## Ag1 Bi1 Ca1 F6 (P42nm, No. 102)
GW (G0W0 from r2SCAN) results
theoretical band gap: 6.74 eV

## Na2BaAg2Sb2 (R-3m)
DFT-HSE06 results
theoretical band gap: 0.30 eV

## As$_{2}$Se$_{3}$ (Pnma, No. 62)
DFT-HSE06 results
theoretical band gap: 1.28 eV
measured: As2Se3 (amorphous): optical gap 1.8 eV (approximate)

## copper cadmium aluminum telluride (CuCd$_{3}$AlTe$_{5}$) (P1, No. 1)
HSE06 with spin-orbit coupling results
theoretical band gap: 1.46 eV

## HgAsSb (P3m1, No. 156), ε$_{biax}$ = +2% in the (0001) plane, all other strains zero
DFT-PBEsol results
theoretical band gap: 0.00 eV

## KFe(CO$_{3}$)$_{2}$ (R-3, No. 148)
DFT-HSE06 results
theoretical band gap: 3.55 eV

## monoclinic Sc2HgSe2Te2 (C2), under biaxial strain of +1.5% in the (001) plane
r2SCAN0 results
theoretical band gap: 2.64 eV

## tin nickel fluoride (Sn$_{2}$NiF$_{6}$) (P-3, No. 147)
LDA+U results
theoretical band gap: 3.45 eV

## indium palladium bismuth antimonide (InPd$_{4}$BiSb$_{2}$) (P1, No. 1)
HISS results
theoretical band gap: 0.00 eV

## Li$_{2}$HgPb intermetallic (P4/mmm, No. 123)
DFT-HSE06 results
theoretical band gap: 0.00 eV

## barium rhodium iridium arsenide (BaRhIrAs$_{2}$) (I-4m2, No. 119)
DFT-r2SCAN results
theoretical band gap: 0.00 eV

## K2NHS2O7 (P21/c)
DFT-r2SCAN results
theoretical band gap: 6.20 eV

## C$_{22}$H$_{14}$N$_{2}$ (P2$_{1}$/c, No. 14), under 4.5 GPa pressure
HSE06+D3(BJ) results
theoretical band gap: 2.58 eV

## LuPd intermetallic (Cmcm, No. 63)
r2SCAN+SOC results
theoretical band gap: 0.00 eV

## C$_{6}$H$_{8}$N$_{10}$ (P2$_{1}$/c, No. 14)
DFT-HSE06 results
theoretical band gap: 3.86 eV

## InAl4N5 (I-4)
r2SCANh results
theoretical band gap: 4.13 eV
measured: Al0.8In0.2N (alloy, P63mc): band gap 4.24 eV (film, along c, 300 K, spectroscopic ellipsometry)

## Li3Sr2MoO6 (C2/m)
DFT-HSE06 results
theoretical band gap: 1.85 eV

## hexagonal La$_{2}$O$_{3}$ (P-3m1, No. 164), uniaxial strain ∥ [1-100]: +2%
DFT-r2SCAN results
theoretical band gap: 4.15 eV
measured: unstrained La2O3 (P-3m1): band gap 5.4 eV (single crystal, optical absorption edge)

## yttrium zirconium telluride (YZrTe$_{3}$) (C2/m, No. 12)
DFT-HSE06 results
theoretical band gap: 0.00 eV

## rubidium calcium titanium chloride (RbCaTiCl$_{6}$) (C2/c, No. 15)
DFT-HSE06 results
theoretical band gap: 2.81 eV

## SiO$_{2}$ (P2$_{1}$2$_{1}$2$_{1}$, No. 19), +0.5% isotropic strain within the (001) plane
DFT-HSE06 results
theoretical band gap: 7.38 eV
measured: unstrained SiO2 (phase not stated): band gap 9.0 eV (300 K)

## francium sodium antimonide (Fr$_{2}$NaSb) (P6$_{3}$/mmc, No. 194)
DFT-HSE06 results
theoretical band gap: 0.68 eV

## thallium bismuth oxide (TlBiO$_{4}$) (P2/c, No. 13)
DFT-r2SCAN results
theoretical band gap: 0.00 eV

## Mg4Pd2GaAl (P-6m2)
BEEF-vdW results
theoretical band gap: 0.00 eV

## CaIn$_{2}$Bi$_{2}$ intermetallic (P6$_{3}$/mmc, No. 194), (10-10) surface plane, film 8.0 angstroms in thickness
DFT-HSE06 results
theoretical band gap: 0.00 eV

## Cu2BeSnS4 (I-42m)
DFT-r2SCAN results
theoretical band gap: 0.34 eV

## actinium indium plutonium oxide (AcInPuO$_{6}$) (P-31c, No. 163)
DFT-HSE06 results
theoretical band gap: 2.70 eV

## francium americium fluoride (Fr$_{3}$AmF$_{8}$) (I4/mmm, No. 139)
DFT-HSE06 results
theoretical band gap: 2.33 eV

## ordered SrMg$_{0.5}$Zn$_{0.5}$ (Cmmm, No. 65)
DFT-r2SCAN results
theoretical band gap: 0.00 eV

## Ba4Co2AuZn (P-6m2)
DFT-r2SCAN results
theoretical band gap: 0.00 eV

## defect chalcopyrite CdIn$_{2}$Te$_{4}$
DD-r2SCANH with spin-orbit coupling results
theoretical band gap: 1.65 eV
measured: band gap 1.27 eV (optical absorption)

## HBr phase III, under 1.5 GPa pressure
evGW0@r2SCAN results
theoretical band gap: 7.95 eV